DFT results

| formula | space group | case | experiment | functional | remark | result |
|---|---|---|---|---|---|---|
| ordered Sb2Se1.5Te1.5 | Pm, No. 6 | two-dimensional structure, 3 layers | - | PBE+D3(BJ) | doubtful | cleavage energy Ecl 0.4 J m-2 |
| ordered Cd0.5Zn0.5Se | Cm, No. 8 | -1.6% biaxial strain in the (001) plane | - | DFT (PBEsol) | - | direction-averaged hole mass mh (harmonic mean) 0.213 mₑ; E_strain 3.409 meV per atom; avg. in-plane stress (+ = tension) -1.261 GPa |
| TlFeO2 | I-42d, No. 122 | - | - | r2SCAN+U | - | maximum local moment m_max 3.68 Bohr magnetons; saturation magnetization 0.00 T; E(lowest non-FM order) − E(FM) -323 meV per magnetic atom |
| TaNb2Co8Al | Cm, No. 8 | - | - | MACE-MPA-0 (machine-learned potential) | - | formation energy per atom -0.2 eV per atom |
| LiInP2O7 | P2_1, No. 4 | - | density = 3.58 g/cm³ (monoclinic, calculated from lattice parameters) | r2SCAN meta-GGA | - | ρ 3.53 g/cm^3; energy relative to the most stable decomposition products -23 meV per atom; E_coh 5.15 eV per atom |
| NdNi2As2 | I4/mmm, No. 139 | - | - | a learned potential, quasi-harmonic to first order, on a structure that the potential relaxed and DFT didn't | - | direction-averaged linear CTE at 300 K (MLIP) 15.3 ppm/°C; linear thermal expansivity α averaged over 300–1000 K with a machine-learned force field 15.8 ppm/°C; Grüneisen parameter γ at 300 K (MLIP) 2.32; (∂P/∂T)_V at 300 K from a machine-learned interatomic potential 5.57 MPa/K; αa(300 K) from a machine-learned interatomic potential 16.8 ppm/°C; MLIP-predicted axial thermal expansion coefficient αb at 300 K 16.8 ppm/°C |
| NaAuTe | P63/mmc | - | - | r2SCAN+rVV10 | - | formation energy per atom -0.6 eV per atom |
| Ta2WNiSe | P4/nmm, No. 129 | - | - | r2SCAN+rVV10 | - | magnetic moment per atom 0.0 μ_B/atom |
| HgB2Se4 | I-4, No. 82 | - | - | r2SCAN meta-GGA | - | electron Fröhlich coupling constant α 0.55; electron Fröhlich polaron binding energy E_pol 9.1 meV; Fröhlich coupling constant for holes 1.10; hole Fröhlich polaron binding energy E_pol 18.3 meV; high-frequency dielectric constant ε∞ used in the polaron model 8.52; ε_static (polaron model input) 13.1 |
| Na2Li3Fe5O10 | Pm, No. 6 | - | - | r2SCAN+U | - | ρ 4.28 g/cm^3; energy relative to the most stable decomposition products 39 meV per atom |
| RbCrO2 | P6_3/mmc, No. 194 | - | - | r2SCAN+U | - | calculated direct band gap 3.21 eV |
| La3Ge2Br3 | C2/m, No. 12 | - | - | r2SCAN+rVV10 | - | ρ 5.59 g/cm^3; energy relative to the most stable decomposition products 33 meV per atom; E_coh 4.80 eV per atom; density of states at the Fermi level 0.29 per eV per atom |
| LiAgB2 | R3m, No. 160 | - | - | DFT (PBEsol) | - | ρ 5.14 g/cm^3; density of states at the Fermi level 0.24 per eV per atom |
| Li3As | Fm-3m, No. 225 | on the lattice of Li3Sb | - | rSCAN | - | direction-averaged hole mass mh (harmonic mean) 0.318 mₑ |
| LaPd2Ga2 | I4/mmm, No. 139 | - | - | revPBE | - | calculated VBM–CBM gap 0.0 eV |
| LuAg3Sc2S6 | P-31m, No. 162 | - | - | r2SCAN+rVV10 | without LO-TO splitting | top zone-centre optical mode 305 cm-1 |
| K3AlP2 | Ibam | - | - | r2SCAN meta-GGA | - | formation energy per atom -0.6 eV per atom |
| Sr3MgGe2O8 | C2/c, No. 15 | element: O | - | r2SCAN, with a core hole | - | mean EB(O 1s) with the core hole included 528.16 eV; ΔEB of O 1s (max − min over sites) 0.30 eV |
| cubic SrZrO3 | Pm-3m | at 7.5 GPa | - | DFT (PBEsol) | - | electron effective mass m* 0.46 mₑ |
| Mn2FeRhPt2 | P4/nmm, No. 129 | - | - | r2SCAN meta-GGA | - | atomic volume 14 Å³/atom |
| MgZn2Se3 | I-4m2, No. 119 | - | - | TPSS | - | direction-averaged hole mass mh (harmonic mean) 0.338 mₑ |
| rock-salt RbH | Fm-3m, No. 225 | - | - | DFT (PBEsol) | - | GH 9.15 GPa; Young's modulus (Voigt–Reuss–Hill average) 22.06 GPa; elastic stiffness coefficient c11 28.39 GPa; elastic stiffness coefficient c12 4.58 GPa; elastic stiffness coefficient c44 7.66 GPa |
| Fe2GeS4 | P-42m | - | Fe2GeS4 (Pnma): band gap = 1.36 eV (direct) | r2SCAN meta-GGA | - | calculated direct band gap 0.62 eV |
| rock-salt HgSe | - | - | HgSe (F-43m): cohesive energy = 1.82 eV per atom (298 K); HgSe (tiemannite, F-43m): density = 8.3 g/cm³ | r2SCAN meta-GGA | - | ρ 9.83 g/cm^3; energy relative to the most stable decomposition products 144 meV per atom; E_coh 1.61 eV per atom; density of states at the Fermi level 0.59 per eV per atom |
| LaAlGe | I4_1md, No. 109 | +1.2% biaxial strain in the (001) plane | unstrained LaAlGe (I41md): volume = 23.23 Å³/atom (diffraction) | r2SCAN meta-GGA | - | atomic volume 24 Å³/atom |
| tetragonal SrTiO3 | I4/mcm | +3% shear strain between [110] and [001] | - | DFT (PBEsol) | doubtful | direction-averaged hole mass mh (harmonic mean) 1.449 mₑ |
| TiMoN2 | P-6m2, No. 187 | - | - | DFT (PBEsol) | - | unit-cell edge length a 2.841 angstrom; unit cell dimension c 5.528 angstrom; ρ 7.386 g/cm^3; mean nearest-neighbour distance 2.137 angstrom |
| AuBe2 | Fd-3m, No. 227 | - | - | the RPA on formation and cohesion (on PBEsol's orbitals) | - | E_coh (RPA) 3.33 eV per atom; formation energy from exact exchange plus RPA correlation (EXX+RPA) -0.13 eV per atom |
| LaThTc4 | P-3m1, No. 164 | (0001)-oriented surface | - | DFT (PBE) | - | electron work function 2.4 eV |
| ZnBe4S5 | Imm2, No. 44 | - | - | HSE06 hybrid DFT | - | magnetic moment per atom 0.0 μ_B/atom |
| CsCaAuHg3 | P2_1/m, No. 11 | - | - | r2SCAN meta-GGA | - | calculated VBM–CBM gap 0.0 eV |
| K2Fe2PdO5 | Imma, No. 74 | - | - | r2SCAN meta-GGA | - | ρ 3.61 g/cm^3; energy relative to the most stable decomposition products 56 meV per atom; E_coh 4.44 eV per atom |